hybrid DFT (HSE06) predicts that Ni3PdC (space group Pm-3m) has a calculated band gap of 0.0 eV.

r2SCAN+rVV10 predicts that CsIn2Sb3 (space group Pm) has a calculated band gap of 0.0 eV.

hybrid DFT (HSE06) predicts that CaHMnP (space group P6_3mc) (at the lattice parameters of CaCdPH) (remark: doubtful) has a calculated band gap of 1.0 eV.

r2SCAN+rVV10 predicts that C8H6BrN (space group P-1) has a calculated band gap of 3.6 eV.

M05-2X gives PbSSeZn (space group P6_3mc) a calculated band gap of 3.7 eV.

optB88-vdW gives delta-Al3Ni2 (-1% uniaxial deformation along [11-20]) a calculated band gap of 0.0 eV.

r2SCAN0 predicts that zirconium diselenide (ZrSe2) (space group R-3m) (pressure: 2 GPa) has a calculated band gap of 1.5 eV. In experiments on ZrSe2 (P-3m1) at ambient pressure, the band gap is 1.2 eV.

hybrid DFT (HSE06) predicts that a disordered solid solution of Ca0.25Ba0.75WO4 (space group I4_1/a) has a calculated band gap of 6.2 eV.

hybrid DFT (HSE06) gives CeRuSnH2 (space group P63/mmc) a calculated band gap of 0.0 eV.

hybrid DFT (HSE06) gives B4Ba3H12O3 (space group Cmc2_1) a calculated band gap of 5.4 eV.

hybrid DFT (HSE06) gives Cu2O4Zn (space group I4_1/amd) a calculated band gap of 2.3 eV.

DFT (r2SCAN) gives TiGeSb (space group P4/nmm) a calculated band gap of 0.0 eV.

hybrid DFT (HSE06) gives MnPS (space group Pmn21) a calculated band gap of 0.0 eV.

hybrid DFT (HSE06) gives Sc2Se2Te (space group Immm) a calculated band gap of 1.4 eV.

hybrid DFT (HSE06) predicts that Ca2NbO6Sc (space group R3) has a calculated band gap of 5.2 eV.

hybrid DFT (HSE06) gives CdGe7Te8 (space group R3m) a calculated band gap of 0.7 eV.

HSE03 predicts that 2H-molybdenum ditelluride (space group P6_3/mmc) has a calculated band gap of 1.0 eV. Measurements on it find a band gap of 1.0 eV (2H).

hybrid DFT (HSE06) predicts that AlNaTe2 (space group I4/mcm) has a calculated band gap of 2.0 eV.

DFT (r2SCAN) predicts that HfRhPtCu (space group Pmmm) has a calculated band gap of 0.0 eV.

AM05 predicts that Cd2S2Se3Zn3 (space group R3m) ((11-20)-plane biaxial strain: -1%) has a calculated band gap of 0.7 eV.

hybrid DFT (HSE06) predicts that iron tetrapolyvanadate (Fe2V4O13) (space group P2_1/c) has a calculated band gap of 3.6 eV.

r2SCAN+D3(BJ) predicts that the (100) face of B2CY (space group Pbam) (6.7 Å slab) has a calculated band gap of 0.0 eV.

HISS+SOC gives the (10-10) face of AuIn (space group P6_3/mmc) (14.9 Å slab) a calculated band gap of 0.0 eV. Experimentally, bulk AuIn (phase not stated) has a band gap of 0 eV (a metal, no gap).

GW (G0W0 from HSE06) predicts that PtN2 (space group Pa-3) has a calculated band gap of 2.5 eV.